Computed values

Ca$_{2}$Rh$_{3}$IrSn$_{4}$ (space group P-4m2) / r²SCAN / E$_{hull}$: 21 meV/atom / cohesive energy: 4.68 eV/atom / total DOS at the Fermi energy: 0.49 per eV per atom / unrenormalized Sommerfeld coefficient γ$_{0}$: 11.5 mJ/(mol K²) / mass per unit volume: 8.23 g/cm3 / spin-orbit-corrected formation energy per atom: -0.607 eV/atom
YNi$_{6}$Zn$_{6}$ (space group Immm) / r²SCAN / E$_{hull}$: 31 meV/atom / cohesive energy: 3.43 eV/atom / total DOS at the Fermi energy: 0.48 per eV per atom / unrenormalized Sommerfeld coefficient γ$_{0}$: 14.7 mJ/(mol K²) / mass per unit volume: 8.11 g/cm3
Cu$_{14}$ZnGe (space group Amm2) / r²SCAN / E$_{hull}$: 25 meV/atom / cohesive energy: 3.74 eV/atom / total DOS at the Fermi energy: 0.32 per eV per atom / unrenormalized Sommerfeld coefficient γ$_{0}$: 12.0 mJ/(mol K²) / mass per unit volume: 9.04 g/cm3
InAl$_{2}$B$_{28}$ (space group P1) / r²SCAN / E$_{hull}$: 9 meV/atom / cohesive energy: 5.92 eV/atom / total DOS at the Fermi energy: 0.05 per eV per atom / unrenormalized Sommerfeld coefficient γ$_{0}$: 3.7 mJ/(mol K²) / mass per unit volume: 3.17 g/cm3
CuAlAsO (space group P4/nmm) / r²SCAN / E$_{hull}$: 416 meV/atom / cohesive energy: 4.37 eV/atom / total DOS at the Fermi energy: 0.18 per eV per atom / unrenormalized Sommerfeld coefficient γ$_{0}$: 1.72 mJ/(mol K²) / mass per unit volume: 5.57 g/cm3
Nb4MoSi3 (space group I4/mcm) / r²SCAN / E$_{hull}$: 10 meV/atom / cohesive energy: 6.34 eV/atom / total DOS at the Fermi energy: 0.61 per eV per atom / unrenormalized Sommerfeld coefficient γ$_{0}$: 11.52 mJ/(mol K²) / mass per unit volume: 7.34 g/cm3
Ti$_{5}$Nb$_{2}$Mo$_{5}$ (space group C2/m) / r²SCAN / E$_{hull}$: 10 meV/atom / cohesive energy: 5.47 eV/atom / total DOS at the Fermi energy: 0.96 per eV per atom / unrenormalized Sommerfeld coefficient γ$_{0}$: 27.1 mJ/(mol K²) / mass per unit volume: 7.69 g/cm3
Cu$_{12}$ZnAl$_{3}$ (space group P4/mmm) / r²SCAN / E$_{hull}$: 8 meV/atom / cohesive energy: 3.85 eV/atom / total DOS at the Fermi energy: 0.30 per eV per atom / unrenormalized Sommerfeld coefficient γ$_{0}$: 11.4 mJ/(mol K²) / mass per unit volume: 7.84 g/cm3
VRuB$_{3}$ (space group Cmcm) / r²SCAN / E$_{hull}$: 57 meV/atom / cohesive energy: 6.46 eV/atom / total DOS at the Fermi energy: 0.47 per eV per atom / unrenormalized Sommerfeld coefficient γ$_{0}$: 5.55 mJ/(mol K²) / mass per unit volume: 7.13 g/cm3
NbFeAl (space group Amm2) / r²SCAN / E$_{hull}$: 3 meV/atom / cohesive energy: 5.20 eV/atom / total DOS at the Fermi energy: 0.57 per eV per atom / unrenormalized Sommerfeld coefficient γ$_{0}$: 4.02 mJ/(mol K²) / mass per unit volume: 6.70 g/cm3
CaAgGa2Al2 (space group P-3m1) / r²SCAN / E$_{hull}$: 124 meV/atom / cohesive energy: 3.19 eV/atom / total DOS at the Fermi energy: 0.29 per eV per atom / unrenormalized Sommerfeld coefficient γ$_{0}$: 4.14 mJ/(mol K²) / mass per unit volume: 4.89 g/cm3
ordered Y$_{2}$Te$_{2.5}$Se$_{0.5}$ (space group C2/m) / r²SCAN+rVV10 / E$_{hull}$: 96 meV/atom / cohesive energy: 4.93 eV/atom / total DOS at the Fermi energy: 0.06 per eV per atom / unrenormalized Sommerfeld coefficient γ$_{0}$: 0.70 mJ/(mol K²) / mass per unit volume: 5.34 g/cm3 / spin-orbit-corrected formation energy per atom: -1.667 eV/atom
YIrZn (space group P-62m) / r²SCAN / E$_{hull}$: 20 meV/atom / cohesive energy: 4.97 eV/atom / total DOS at the Fermi energy: 0.44 per eV per atom / unrenormalized Sommerfeld coefficient γ$_{0}$: 3.15 mJ/(mol K²) / mass per unit volume: 10.16 g/cm3 / spin-orbit-corrected formation energy per atom: -0.706 eV/atom
NbMoSe$_{4}$ (space group P-6m2) / r²SCAN+rVV10 / E$_{hull}$: 16 meV/atom / cohesive energy: 4.80 eV/atom / total DOS at the Fermi energy: 0.11 per eV per atom / unrenormalized Sommerfeld coefficient γ$_{0}$: 1.62 mJ/(mol K²) / mass per unit volume: 6.49 g/cm3
W$_{2}$AlSi (space group P4mm) / r²SCAN / E$_{hull}$: 37 meV/atom / cohesive energy: 6.20 eV/atom / total DOS at the Fermi energy: 0.27 per eV per atom / unrenormalized Sommerfeld coefficient γ$_{0}$: 2.56 mJ/(mol K²) / mass per unit volume: 12.06 g/cm3 / spin-orbit-corrected formation energy per atom: -0.140 eV/atom
SrMgAl$_{2}$Ge$_{2}$ (space group P-3m1) / r²SCAN / E$_{hull}$: 142 meV/atom / cohesive energy: 3.38 eV/atom / total DOS at the Fermi energy: 0.30 per eV per atom / unrenormalized Sommerfeld coefficient γ$_{0}$: 4.20 mJ/(mol K²) / mass per unit volume: 3.99 g/cm3
VCo$_{2}$Pt$_{8}$ (space group C2/m) / r²SCAN / E$_{hull}$: 45 meV/atom / cohesive energy: 5.66 eV/atom / total DOS at the Fermi energy: 0.91 per eV per atom / unrenormalized Sommerfeld coefficient γ$_{0}$: 23.5 mJ/(mol K²) / mass per unit volume: 18.06 g/cm3 / spin-orbit-corrected formation energy per atom: -0.235 eV/atom
ScTiAs$_{2}$ (space group R-3m) / r²SCAN / E$_{hull}$: 51 meV/atom / cohesive energy: 4.89 eV/atom / total DOS at the Fermi energy: 0.48 per eV per atom / unrenormalized Sommerfeld coefficient γ$_{0}$: 4.48 mJ/(mol K²) / mass per unit volume: 5.36 g/cm3
La$_{6}$Ga$_{2}$Al (space group Immm) / r²SCAN / E$_{hull}$: 49 meV/atom / cohesive energy: 4.05 eV/atom / total DOS at the Fermi energy: 0.87 per eV per atom / unrenormalized Sommerfeld coefficient γ$_{0}$: 18.36 mJ/(mol K²) / mass per unit volume: 5.77 g/cm3
Ba$_{4}$PdAu$_{3}$ (space group Pmm2) / r²SCAN / E$_{hull}$: 4 meV/atom / cohesive energy: 3.55 eV/atom / total DOS at the Fermi energy: 0.69 per eV per atom / unrenormalized Sommerfeld coefficient γ$_{0}$: 12.96 mJ/(mol K²) / mass per unit volume: 7.85 g/cm3 / spin-orbit-corrected formation energy per atom: -0.729 eV/atom
MgPd (space group P4/mmm) / r²SCAN / E$_{hull}$: 0.0 meV/atom / cohesive energy: 3.62 eV/atom / total DOS at the Fermi energy: 0.34 per eV per atom / unrenormalized Sommerfeld coefficient γ$_{0}$: 1.58 mJ/(mol K²) / mass per unit volume: 6.92 g/cm3
Hf3IrC (space group Cmcm) / r²SCAN / E$_{hull}$: 37 meV/atom / cohesive energy: 7.66 eV/atom / total DOS at the Fermi energy: 0.75 per eV per atom / unrenormalized Sommerfeld coefficient γ$_{0}$: 8.85 mJ/(mol K²) / mass per unit volume: 14.65 g/cm3 / spin-orbit-corrected formation energy per atom: -0.901 eV/atom
TiWMn (space group I4mm) / r²SCAN / E$_{hull}$: 78 meV/atom / cohesive energy: 5.32 eV/atom / total DOS at the Fermi energy: 0.39 per eV per atom / unrenormalized Sommerfeld coefficient γ$_{0}$: 2.79 mJ/(mol K²) / mass per unit volume: 11.29 g/cm3 / spin-orbit-corrected formation energy per atom: -0.018 eV/atom
MgPuI$_{4}$ (space group P2/m) / r²SCAN+rVV10 / E$_{hull}$: 45 meV/atom / cohesive energy: 3.16 eV/atom / total DOS at the Fermi energy: 0.06 per eV per atom / unrenormalized Sommerfeld coefficient γ$_{0}$: 0.90 mJ/(mol K²) / mass per unit volume: 5.71 g/cm3 / spin-orbit-corrected formation energy per atom: -1.202 eV/atom
Mg5CuGa4 (space group P4/mmm) / r²SCAN / E$_{hull}$: 75 meV/atom / cohesive energy: 2.49 eV/atom / total DOS at the Fermi energy: 0.33 per eV per atom / unrenormalized Sommerfeld coefficient γ$_{0}$: 7.8 mJ/(mol K²) / mass per unit volume: 4.31 g/cm3
TlCu$_{4}$S$_{3}$ (space group P4/mmm) / r²SCAN / E$_{hull}$: 6 meV/atom / cohesive energy: 3.62 eV/atom / total DOS at the Fermi energy: 0.45 per eV per atom / unrenormalized Sommerfeld coefficient γ$_{0}$: 8.40 mJ/(mol K²) / mass per unit volume: 6.58 g/cm3 / spin-orbit-corrected formation energy per atom: -0.281 eV/atom
PaHTe (space group P-6m2) / r²SCAN / E$_{hull}$: 0.0 meV/atom / cohesive energy: 4.50 eV/atom / total DOS at the Fermi energy: 0.22 per eV per atom / unrenormalized Sommerfeld coefficient γ$_{0}$: 1.56 mJ/(mol K²) / mass per unit volume: 9.65 g/cm3 / spin-orbit-corrected formation energy per atom: -0.828 eV/atom
diindium selenide (In2Se) (space group Cmcm) / r²SCAN+rVV10 / E$_{hull}$: 35 meV/atom / cohesive energy: 3.07 eV/atom / total DOS at the Fermi energy: 0.21 per eV per atom / unrenormalized Sommerfeld coefficient γ$_{0}$: 1.50 mJ/(mol K²) / mass per unit volume: 6.52 g/cm3 [measured: In2Se (phase not stated): density 6.17 g/cm³]
Ac4RhPtBr2 (space group P2/m) / r²SCAN+rVV10 / E$_{hull}$: 0.0 meV/atom / cohesive energy: 5.18 eV/atom / total DOS at the Fermi energy: 0.52 per eV per atom / unrenormalized Sommerfeld coefficient γ$_{0}$: 9.76 mJ/(mol K²) / mass per unit volume: 8.45 g/cm3 / spin-orbit-corrected formation energy per atom: -1.374 eV/atom
NiMnSbO$_{6}$ (space group P-31c) / r²SCAN+U / E$_{hull}$: 154 meV/atom / total DOS at the Fermi energy: 0.41 per eV per atom / unrenormalized Sommerfeld coefficient γ$_{0}$: 8.73 mJ/(mol K²) / mass per unit volume: 5.86 g/cm3 / spin-orbit-corrected formation energy per atom: -1.417 eV/atom
Sc$_{3}$MgIr$_{2}$ (space group P4/mmm) / r²SCAN / E$_{hull}$: 31 meV/atom / cohesive energy: 5.46 eV/atom / total DOS at the Fermi energy: 0.37 per eV per atom / unrenormalized Sommerfeld coefficient γ$_{0}$: 5.16 mJ/(mol K²) / mass per unit volume: 7.76 g/cm3 / spin-orbit-corrected formation energy per atom: -0.777 eV/atom
La2Sb (space group P4/nmm) / r²SCAN+rVV10 / E$_{hull}$: 39 meV/atom / cohesive energy: 4.80 eV/atom / total DOS at the Fermi energy: 0.59 per eV per atom / unrenormalized Sommerfeld coefficient γ$_{0}$: 4.17 mJ/(mol K²) / mass per unit volume: 6.72 g/cm3 / spin-orbit-corrected formation energy per atom: -1.054 eV/atom [measured: La2Sb (I4/mmm): density 6.87 g/cm³ (298 K, X-ray density), formation enthalpy -293.8 kJ/mol, or -1.015 eV/atom (300 K, direct-reaction isoperibol calorimetry)]